Computed values

cubic V3Si / r2SCAN+rVV10 / C33 344 GPa / C44 81.2 GPa / C66 81.2 GPa; vs expt.: C44 81 GPa (300 K)
cubic Laves phase CeAl2 / PBE+D3 / C33 170 GPa / C44 43.3 GPa / C66 43.3 GPa
Be in P6_3/mmc, #194 / DFT-r2SCAN / C33 401 GPa / C44 174 GPa / C66 152 GPa; vs expt.: C33 336.4 GPa (single crystal, 298 K, adiabatic), C44 162.5 GPa (hcp, single crystal, 298 K), C66 132.8 GPa
ZnCr2O4 in Fd-3m / revPBE+D3 / C33 247 GPa / C44 72.0 GPa / C66 72.0 GPa
Hf5Zn2Al in I4/mmm, #139 / DFT-r2SCAN / C33 134.3 GPa / C44 84.94 GPa / ν_H 0.305 / longitudinal acoustic velocity (polycrystalline average) 3.969 km s⁻¹ / polycrystalline shear wave velocity 2.102 km s⁻¹ / elastic Debye temperature θ_D 262.2 K
MgAl2O4 spinel in Fd-3m / HSEsol / C33 291 GPa / C44 156 GPa / C66 156 GPa; vs expt.: C44 154 GPa (single crystal)
β-cristobalite SiO2 in I-42d, #122 / DFT (LDA) / C33 87.59 GPa / C44 24.77 GPa / ν_H 0.137 / longitudinal acoustic velocity (polycrystalline average) 5.014 km s⁻¹ / polycrystalline shear wave velocity 3.253 km s⁻¹ / elastic Debye temperature θ_D 451.3 K; vs expt.: SiO2 (amorphous): longitudinal speed of sound 5.96 km/s (typical value for silica optical fibre), transverse speed of sound 3.78 km/s (290 K); SiO2 (amorphous, vitreous): Poisson's ratio 0.17 (298 K); SiO2 (α-quartz, P3121): Debye temperature 558 K (low-temperature limit)